{"compound": "cubic quadruple perovskite LaMn7O12", "method": "r2SCAN meta-GGA", "K0 [GPa]": 208, "experimental value": "LaMn7O12 (C2/m): bulk modulus 164.2 GPa (powder, 295 K, synchrotron XRD in a diamond-anvil cell with helium)"}
{"compound": "B5H11", "space_group": "P21/c", "method": "r²SCAN+rVV10", "average QTAIM atomic volume of B [Å3]": 4.8, "average QTAIM atomic volume of H [Å3]": 10.1}
{"compound": "C10H10ClNO4", "space_group": "P21/m", "method": "r²SCAN+rVV10", "hull distance [meV/atom]": 229, "atomization energy per atom [eV/atom]": 4.92, "crystallographic density Dx [g cm⁻³]": 1.63}
{"compound": "anti-bixbyite Mg3P2", "system": "Si_P, site 8a at 0 0 0, in the growth that favours it most", "method": "r²SCAN with HSE06 band edges", "defect formation energy at mid-gap [eV]": 1.50}
{"compound": "Ba2BiTeO6", "space_group": "Fm-3m", "method": "r2SCAN meta-GGA", "Ba 5d PDOS at EF (states/eV/Ba atom)": 0.010, "Bi 6s PDOS at EF (states/eV/Bi atom)": 0.032, "Bi 6p PDOS at EF (states/eV/Bi atom)": 0.30, "Te 5s PDOS at EF (states/eV/Te atom)": 0.39, "Te 5p PDOS at EF (states/eV/Te atom)": 0.046, "O 2p PDOS at EF (states/eV/O atom)": 0.13}
{"compound": "monoclinic niobium palladium telluride Nb2PdTe5", "space_group": "C2/m, No. 12", "method": "r²SCAN+rVV10", "average QTAIM atomic volume of Pd [Å3]": 20.1, "average QTAIM atomic volume of Nb [Å3]": 15.5, "average QTAIM atomic volume of Te [Å3]": 30.8}
{"compound": "triclinic TeSe", "space_group": "P1, No. 1", "system": "V_Se^0, site 1a at 0.5 0.23 0.68, Se-rich", "method": "r²SCAN+rVV10", "change in total magnetic moment [μ_B]": 0.0}
{"compound": "trigonal EuNiIO6", "space_group": "P312, No. 149", "method": "r2SCAN meta-GGA", "unsigned on-site spin magnetic moment (Eu, w/ SOC) [μ_B]": 6.09, "unsigned on-site spin magnetic moment (Ni, w/ SOC) [μ_B]": 1.51, "net spin moment with SOC [μB per formula unit]": 7.97}
{"compound": "MoSi2-type Hf2Cu", "space_group": "I4/mmm", "method": "r2SCAN meta-GGA", "K0 [GPa]": 127}
{"compound": "hexagonal zirconium manganese gallium silicide ZrMn6GaSi5", "space_group": "P-6m2, No. 187", "method": "HISS", "density of states N(E) averaged over approximately EF ± 0.4 eV [states/eV per atom]": 0.286, "spin polarization P close to the Fermi level [%]": -24.95, "largest single-site spin moment (m_max) [μ_B]": 2.811}
{"compound": "rhombohedral PbSi7C3Ge5", "space_group": "R3m, No. 160", "system": "at 4 GPa", "method": "r²SCAN+SOC", "density of states N(E) averaged over approximately EF ± 0.4 eV [states/eV per atom]": 0.094}
{"compound": "Mg7NiO8", "space_group": "P4/mmm", "method": "r²SCAN+U", "net magnetic moment μ [Bohr magnetons per atom]": 0.00}
{"compound": "O3-NaCrO2", "system": "at 600 K", "method": "r²SCAN+U", "median free path ℓ of the phonons that carry heat [nm]": 10, "median group velocity of heat-carrying phonons [km s⁻¹]": 4.1, "median relaxation time of heat-carrying phonons [ps]": 2.4}
{"compound": "tetragonal sodium niobium fluoride Na2NbF6", "space_group": "P4_2/mnm, No. 136", "method": "r2SCAN meta-GGA", "absolute difference between majority- and minority-spin VBM energies [eV]": 5.35, "CBM offset between the two spin channels [eV]": 0.51}
{"compound": "orthorhombic MgTe2O5", "space_group": "Pbcn, No. 60", "method": "DFT (PBE)", "static dielectric constant": 15.8, "experimental value": "static permittivity 10.5 (ceramic, at 5.3 GHz)"}
{"compound": "monoclinic lithium samarium yttrium selenide Li3SmY2Se6", "space_group": "C2/m, No. 12", "method": "r2SCAN meta-GGA", "energy separation ΔE to the next valence band [eV]": 0.07}
{"compound": "BaY2O4", "space_group": "Pnma", "method": "r2SCAN meta-GGA", "absolute Raman efficiency of the dominant line at wavenumbers greater than 50 cm⁻¹ [10⁻⁹ per cm and steradian]": 26.4, "total Raman scattering efficiency above 50 cm⁻¹ (excluding LO modes) [10⁻⁹ per cm and steradian]": 210.6, "area fraction of the strongest peak in the Raman spectrum [%]": 13, "maximum zone-center phonon frequency without the nonanalytic correction [1/cm]": 573}
{"compound": "orthorhombic ScFeGa intermetallic", "space_group": "Imma, No. 74", "method": "r2SCAN meta-GGA", "ε2 at 3 eV excluding the intraband (Drude) term": 11, "ε2 at 5 eV excluding the intraband (Drude) term": 8.1}
{"compound": "tetragonal Ag2CuSbTe4", "space_group": "I-42m, No. 121", "system": "+2% uniaxial strain along [100]", "method": "PET-OMAD-S (machine-learned potential)", "minimum optical phonon frequency ω_min at the Γ point (imaginary modes negative) [1/cm]": 31.96}
{"compound": "Hf2N3", "space_group": "Ia-3", "method": "r2SCAN meta-GGA", "K0 [GPa]": 224}
{"compound": "hexagonal Nb3C2P", "space_group": "P6_3/mmc, No. 194", "method": "PET-MAD-S 1.6 (machine-learned potential)", "minimum optical phonon frequency ω_min at the Γ point (imaginary modes negative) [1/cm]": 83.08}
{"compound": "rhombohedral Pb4Te3S", "space_group": "R-3m, No. 166", "method": "r²SCAN+rVV10", "shear modulus [GPa]": 28, "modulus of elasticity in tension [GPa]": 70}
{"compound": "a-Ta2O5", "system": "Lu_Ta, mean over sites", "method": "HSE06 hybrid DFT", "remark": "this method missed its lab check; a learned potential made the glass; only 3 of 6 sites gave a value", "E_vert(-2→-1) referenced to the valence band maximum [eV]": 0.28, "E_CBM − ε_vert(-2→-1) [eV]": 4.57}
{"compound": "orthorhombic yttrium scandium oxide YScO3", "space_group": "Pnma, No. 62", "system": "-3% uniaxial strain along [001]", "method": "HSE06 hybrid DFT", "strong-absorption edge at α = 10 × 10⁴ cm⁻¹ [eV]": 6.661, "reflectance at 589 nm [%]": 11.25, "real part of the complex refractive index at 589 nm": 2.010, "extinction coefficient κ (λ = 589 nm)": 0.000, "real part of the complex refractive index at 193 nm": 2.671, "extinction coefficient κ (λ = 193 nm)": 0.013}